Computed values

formula, space group, system, theory, remark, result, expt.
triclinic Fr1 H1 O7 S2, "P-1, triclinic", -, r2SCAN, -, hydrogen 1s occupation number per atom 0.4; VBM-referenced center of mass of the occupied H 1s partial DOS -8.74 eV; sulfur 3p occupation number per atom 1.4; VBM-referenced center of mass of the occupied S 3p partial DOS -6.37 eV; oxygen 2p occupation number per atom 4.8; VBM-referenced center of mass of the occupied O 2p partial DOS -2.91 eV, -
Hf2TiAl3, P63/mmc, -, r2SCAN, -, distance between nearest aluminum atoms 2.61 angstrom; NN Ti–Al separation 2.69 angstrom; NN Hf–Al separation 3.02 angstrom, -
hexagonal Ca3 In3 Ir1 Sn2(0001) surface, "P-62m, hexagonal", "top layer Ca3Ir, then In3Sn2", r2SCAN, -, workfunction 2.9 eV, -
monoclinic Ir1 O6 Sr1 Y2, "P2_1/c, monoclinic", 193Ir Mössbauer parameters, r2SCAN, -, Ir Mössbauer isomer shift with respect to iridium metal -1.22 mm/s, -
Hf2ON2, P1, -, r2SCAN, -, hull distance 72 meV/atom; cohesive energy (E_coh) 7.43 eV per atom; mass density 11.29 g/cm^3; E_form (SOC) -2.393 eV per atom, -
alpha-NbO2, "I4_1/a, tetragonal", -, HSE06, -, calculated E_g (direct) 1.603 eV, -
ZrTiTe3, P21/m, -, HSE06, -, calculated band gap 0.0 eV, -
rhombohedral Fe3 Sb12 Zn1, "R-3, rhombohedral", -, r2SCAN, -, abs(m_spin) on Fe (SOC) 1.66 Bohr magnetons, -
trigonal Au7 I1 P10, "P-31m, trigonal", -, r2SCAN, -, E(VB) − E(VB−1) 0.00 eV, -
monoclinic F2 O1 Ru1, "P2_1, monoclinic", -, HSE06, -, calculated band gap 1.7 eV, -
monoclinic Cl1 F5 N1 Re1, "P2_1/m, monoclinic", -, r²SCAN+rVV10, -, rigidity modulus 7.9 GPa; E 20.3 GPa; Poisson's ratio (μ) 0.29; mass density 4.48 g/cm^3; K 13.5 GPa; universal anisotropic index 8.3, -
rhombohedral F2 La2 O1 Se1, "R-3m, rhombohedral", -, r2SCAN, -, phonon free energy F_ph(50 K) 39 meV/atom; phonon free energy F_ph(100 K) 36 meV/atom; phonon free energy F_ph(200 K) 20 meV/atom; phonon free energy F_ph(298 K) -6 meV/atom; phonon free energy F_ph(600 K) -127 meV/atom; phonon free energy F_ph(1000 K) -345 meV/atom, -
BaLa2MnS5, I4/mcm, -, r2SCAN, -, "phonon cut-off frequency ν_max 396 1/cm; ω_LO,max at Γ 395 1/cm; average phonon frequency 165 1/cm; Debye temperature Θ_D based on the mean phonon frequency ⟨ω⟩ 316 K; largest phonon band gap 75 1/cm; E_ZPE 30.6 meV/atom", -
tetragonal Cu1 Ir1 Ni6, "P4/mmm, tetragonal", -, LDA, -, density of states within about 0.2 eV of the Fermi energy 1.713 states/eV per atom; near-E_F spin polarization -15.99 %; highest spin magnetic moment among all atomic sites 0.333 Bohr magnetons, -
trigonal Cs2 Eu1 O2, "P-3m1, trigonal", -, r2SCAN, -, calculated band gap 0.0 eV, -
cubic Br6 Cs2 Na1 Sb1, "Fm-3m, cubic", -, r²SCAN+rVV10 shifted to the HSE06 gap, -, static refractive index n(0) 1.97; ε_∞ 3.90; RI at 589 nm 2.07; Abbe number 12; energy at which direct absorption first reaches 1 per micrometre 3.41 eV; calculated onset–gap separation (E_onset − E_gap) 0.24 eV, -
tetragonal Ni2 Sn1 Tb2(201) surface, "P4/mbm, tetragonal", "top layer Ni, then Tb", r2SCAN, -, directionally averaged tensile surface stress 1.2 N/m, -
hexagonal C9H15F3O3, "P6_3, hexagonal", -, r²SCAN+rVV10, -, ⟨V_Bader⟩(C) 7.0 Å3; ⟨V_Bader⟩(H) 6.5 Å3; ⟨V_Bader⟩(O) 13.8 Å3; ⟨V_Bader⟩(F) 13.7 Å3, -
cubic Mo1 Ru1 V1 W1, "F-43m, cubic", -, r2SCAN, -, abs(m_spin) on V (SOC) 0.56 Bohr magnetons; net spin moment with SOC 0.51 μB per formula unit, -
Sr2PdAu3As4, P-4m2, -, r2SCAN, -, product of resistivity and electron mean free path along the least favourable axis 37.9 ×10⁻¹⁶ Ω m², -
Ba2SeH2, I4/mmm, -, PET-OMat-S+D3(BJ) (machine-learned potential), -, C44 13.33 GPa; Poisson's ratio (Hill) 0.309; longitudinal wave velocity of the polycrystalline aggregate 3.407 km s⁻¹; polycrystalline transverse sound velocity 1.792 km s⁻¹; Debye temperature from elastic constants 207.2 K, -
hexagonal Ca1 Sr2 Zn6, "P6/mmm, hexagonal", -, r2SCAN, -, distance between nearest zinc atoms 2.54 angstrom; NN Ca–Zn separation 3.29 angstrom; NN Sr–Zn separation 3.33 angstrom, -
TaPtCu, Ama2, -, r2SCAN, -, K_0 234 GPa, -
tetragonal Lu1 O4 V1, "P4/nbm, tetragonal", -, r2SCAN, -, hull distance 75 meV/atom; cohesive energy (E_coh) 6.57 eV per atom; mass density 7.18 g/cm^3, "Lu1 O4 V1 (zircon-type, I41/amd): density 6.266 g/cm³ (single crystal, 296 K, X-ray density, single-crystal X-ray diffraction)"
Br1 Cl3 O8 U4, -, nanosheet, HSE06, doubtful, ionization energy 7.5 eV, -
orthorhombic As1 S1, "Pbcn, orthorhombic", -, HSE06, -, calculated minimum direct energy gap 1.21 eV; calculated band-gap energy (incl. SOC) 1.20 eV, "As1 S1 (realgar, P21/c): band gap 2.5 eV"
BaZrPt, P4/nmm, -, r2SCAN, -, L* value 69; a* value 9; yellowness (b*) -2; C*_ab 9, -
triclinic C24H32FeN8O4, "P-1, triclinic", -, r²SCAN+rVV10 shifted to the HSE06 gap, -, refractive index at 589 nm nearly normal to the ac plane 1.57; refractive index at 589 nm for light polarized at 10° to a 1.81; refractive index at 589 nm at 10° to the c axis 1.86, -
monoclinic I4 K2 Mo1 O14, "C2/c, monoclinic", -, r2SCAN, -, V/N 16 Å^3/atom, "volume 16.26 Å³/atom (293 K, diffraction)"
interface between Ti (0001) and RuO2 (110) (rutile type), -, -, r²SCAN+rVV10, the interface didn't stay intact, vertical distance across the interface -1.31 angstrom, -
monoclinic Mo3 Nb2 Ta1, "P2/m, monoclinic", -, PBEsol, -, K_0 236 GPa, -
Cd2SnGeP4, I-4, "P vacancy, in the growth that favours it most", r²SCAN with HSE06 band edges, -, E_form at the VBM (q = +3) 1.39 eV; E_form at the VBM (q = +2) 1.17 eV; E_form at the VBM (q = +1) 0.95 eV; E_form at the VBM (q = 0) 1.51 eV; E_form at the VBM (q = -1) 2.36 eV, -